Benchmark for Ga (Cmce)

Highest zone-center phonon (calculated without LO-TO splitting): calculated: RPBE 216.7 cm⁻¹; r2SCAN 241.1 cm⁻¹; PBEsol 236.6 cm⁻¹; PET-OMAD-S (machine-learned potential) 236.6 cm⁻¹; MACE-MPA-0 (machine-learned potential) 196.9 cm⁻¹; LDA 244 cm⁻¹; PET-OMat-S (machine-learned potential) 221.1 cm⁻¹; SevenNet-l3i5 (machine-learned potential) 181.7 cm⁻¹; PET-MAD-S 1.6 (machine-learned potential) 245.8 cm⁻¹; PBE 221.9 cm⁻¹; optB88-vdW 214 cm⁻¹ | experiment: 246 cm⁻¹ (Raman scattering)
Debye temperature: calculated: PET-OMAD-S (machine-learned potential) 258.8 K; r2SCAN 324 K | experiment: 325 K (calorimetric, limit T to 0 K); 320 K (compiled low-temperature limit); 322 K (calorimetric); 324 K (calorimetric, low-temperature limit)
Density: calculated: PBEsol 5.97 g/cm³; r2SCAN 6.03 g/cm³; r²SCAN+rVV10 6.12 g/cm³; PBE 5.639 g/cm³ | experiment: 5.91 g/cm³ (face-centred orthorhombic, 293 K)
Resistivity at 300 K: calculated: r2SCAN 14.19 μΩ cm; PBEsol 12.71 μΩ cm | experiment: 13.6 μΩ cm (298 K); 15 μΩ cm (orthorhombic, polycrystal, 295 K); 14.9 μΩ cm (orthorhombic, 295 K); 14.1 μΩ cm (printed as conductivity)
Volume: calculated: LDA 18.54 Å³/atom; PET-OMAD-S (machine-learned potential) 19.08 Å³/atom; PET-OMat-S (machine-learned potential) 20.27 Å³/atom; revPBE 21.09 Å³/atom; SevenNet-l3i5 (machine-learned potential) 20.36 Å³/atom; RPBE+D3 20.12 Å³/atom; PBE+D3 19.94 Å³/atom; PBE 20.53 Å³/atom; PBE+rVV10L 19.85 Å³/atom; PET-MAD-S 1.6 (machine-learned potential) 19.18 Å³/atom; PBEsol 19.39 Å³/atom; r2SCAN 19.19 Å³/atom; RPBE 21.6 Å³/atom; MACE-MPA-0 (machine-learned potential) 20.25 Å³/atom | experiment: 19.59 Å³/atom (diffraction); 19.47 Å³/atom (diffraction)
Heat capacity at 300 K: calculated: r2SCAN 24.8 J/(K mol Ga); PET-OMAD-S (machine-learned potential) 24.84 J/(K mol Ga); PBEsol 24.84 J/(K mol Ga) | experiment: 26.6 J/(mol K) (heat capacity, 298 K); 26.3 J/(mol K) (heat capacity, orthorhombic); 25.9 J/(mol K) (heat capacity, 293 K)